{"formula": "Co8In", "sg": "I4/mmm", "xc": "PBEsol", "calculated band gap [eV]": 0.00}
{"formula": "ordered Ba0.5Sr0.5", "sg": "No. 59", "xc": "HSE06", "calculated band gap [eV]": 0.00}
{"formula": "Ca2BiF", "sg": "No. 129", "xc": "G0W0 with spin-orbit coupling", "calculated band gap [eV]": 0.91}
{"formula": "K2AgAuS2", "sg": "No. 59", "xc": "HSEsol+SOC", "calculated band gap [eV]": 0.55}
{"formula": "CaPt2AlSi", "sg": "No. 129", "case": "(100) surface, slab thickness = 16.5 Å", "xc": "PBEsol", "calculated band gap [eV]": 0.00}
{"formula": "TaCuGe", "sg": "P63/mmc", "xc": "HISS", "calculated band gap [eV]": 0.00}
{"formula": "InGaN2", "sg": "R-3m", "case": "+1.6% biaxial strain in the (10-10) plane", "xc": "PBEsol+D3(BJ)", "calculated band gap [eV]": 0.43, "measured": "In0.5Ga0.5N (alloy, wurtzite, P63mc): band gap = 1.75 eV (film, 295 K, optical absorption)"}
{"formula": "rhombohedral SmOF", "xc": "r2SCAN", "remark": "4f levels left out", "calculated band gap [eV]": 5.14}